Computed values

Task: estimate the DFT-PBEsol result for Hf1 N2 Ta1 in P-3m1.
Answer: entropy at 298.15 K 88.12 J/(mol K)

Task: estimate the PET-OMAD-S (machine-learned potential) result for PtPd in P-6m2.
Answer: entropy at 298.15 K 78.16 J/(mol K)

Task: estimate the PET-OMAD-S (machine-learned potential) result for TlInS2 in R3m.
Answer: entropy at 298.15 K 163.88 J/(mol K)

Q: What does PET-OMAD-S (machine-learned potential) give for Ba1 Bi1 Mg2 Sb1 in P3m1?
A: The entropy at 298.15 K is 209.20 J/(mol K).

Task: estimate the DFT-PBEsol result for Na3As (sodium arsenide) in P63/mmc.
Answer: entropy at 298.15 K 157.80 J/(mol K)
Measurements on it find a standard entropy of 130 J/(mol K) (single crystal, 298.15 K).

Task: estimate the PET-OMAD-S (machine-learned potential) result for CuAu-ordered Ga2AsSb in P-4m2.
Answer: entropy at 298.15 K 144.96 J/(mol K)

Task: estimate the DFT-r2SCAN result for As1 B1 In1 P1 in P3m1.
Answer: entropy at 298.15 K 100.60 J/(mol K)

Q: What does DFT-PBEsol give for trigonal BaSi2 in P-3m1?
A: The entropy at 298.15 K is 95.85 J/(mol K).

Task: estimate the PET-OMAD-S (machine-learned potential) result for PtAg in P-6m2.
Answer: entropy at 298.15 K 81.00 J/(mol K)

Task: estimate the PET-OMAD-S (machine-learned potential) result for cristobalite-like boron phosphate (BPO4).
Answer: entropy at 298.15 K 65.04 J/(mol K)

Task: estimate the DFT-PBEsol result for NbS (niobium monosulfide) in P-6m2.
Answer: entropy at 298.15 K 47.60 J/(mol K)

Task: estimate the DFT-PBEsol result for hexagonal close-packed barium (Ba).
Answer: entropy at 298.15 K 62.44 J/(mol K)
As measured, Ba (bcc, Im-3m) has a standard entropy of 62.8 J/(mol K) (298 K).

Q: What does PET-OMAD-S (machine-learned potential) give for TiAl (titanium aluminide) in P63/mmc?
A: The entropy at 298.15 K is 54.10 J/(mol K).
Measurements on TiAl (δ) find a standard entropy of 52.3 J/(mol K) (298 K).

Task: estimate the DFT-r2SCAN result for C2 Si1 Zr1 in P63mc.
Answer: entropy at 298.15 K 61.84 J/(mol K)

Task: estimate the DFT-r2SCAN result for CaO in P63/mmc.
Answer: entropy at 298.15 K 39.46 J/(mol K)
When CaO (Fm-3m) is measured, the standard entropy is 39.75 J/(mol K).

Q: What does DFT-r2SCAN give for CaS2 (calcium disulfide) in I4/mcm?
A: The entropy at 298.15 K is 83.19 J/(mol K).

Task: estimate the DFT-PBEsol result for Al1 Rh1 Ru1 Ti1 in P4mm.
Answer: entropy at 298.15 K 102.20 J/(mol K)

Task: estimate the DFT-PBEsol result for As2 Mg1 O6 in P-31m.
Answer: entropy at 298.15 K 128.79 J/(mol K), mean electronic relative permittivity 3.730, long-wavelength refractive index (mean over directions) 1.931 and birefringence (extraordinary less ordinary index) -0.229

Task: estimate the DFT-PBEsol result for B3 Os2 in P63/mmc.
Answer: entropy at 298.15 K 77.75 J/(mol K)

Q: What does PET-OMAD-S (machine-learned potential) give for layered hexagonal MgMoN2 (under 3 GPa pressure)?
A: The entropy at 298.15 K is 47.36 J/(mol K).

Task: estimate the DFT-r2SCAN result for Al5 Cr1 in P6322.
Answer: entropy at 298.15 K 128.22 J/(mol K)

Q: What does PET-OMAD-S (machine-learned potential) give for AlN (aluminum nitride)?
A: The entropy at 298.15 K is 21.24 J/(mol K).
In experiments on AlN (P63mc), the standard entropy is 20.2 J/(mol K) (298.15 K, evaluated compilation).

Task: estimate the PET-OMAD-S (machine-learned potential) result for KZnSb in P4/nmm.
Answer: entropy at 298.15 K 132.54 J/(mol K)

Q: What does PET-OMAD-S (machine-learned potential) give for ordered Ba0.5Ca0.5S in R-3m?
A: The entropy at 298.15 K is 68.76 J/(mol K).

Task: estimate the DFT-PBEsol result for ZrN (zirconium nitride) in P63/mmc.
Answer: entropy at 298.15 K 34.58 J/(mol K)
In experiments on ZrN (Fm-3m), the standard entropy is 9.3 cal/(mol K) (298 K).

Task: estimate the PET-OMAD-S (machine-learned potential) result for CaAuP in P63/mmc.
Answer: entropy at 298.15 K 110.16 J/(mol K)

Q: What does PET-OMAD-S (machine-learned potential) give for Sn1 Ta2 in I4/mmm?
A: The entropy at 298.15 K is 113.61 J/(mol K).

Task: estimate the DFT-PBEsol result for Al2 As2 In1 P1 in P3m1.
Answer: entropy at 298.15 K 177.36 J/(mol K)

Q: What does DFT-PBEsol give for alpha-rhombohedral boron (B) (under 5 GPa pressure)?
A: The entropy at 298.15 K is 5.082 J/(mol K).
In the lab, B (phase not stated) at ambient pressure shows a standard entropy of 5.9 J/(mol K) (298.15 K, crystalline).

Q: What does DFT-r2SCAN give for Al1 C1 N1 Si1 in P3m1?
A: The entropy at 298.15 K is 36.440 J/(mol K).

Task: estimate the PET-OMAD-S (machine-learned potential) result for ordered Ba0.25Sr0.75S in P4/mmm.
Answer: entropy at 298.15 K 72.72 J/(mol K)

Q: What does DFT-r2SCAN give for Cu1 P1 Sr1 in P-6m2?
A: The entropy at 298.15 K is 99.00 J/(mol K).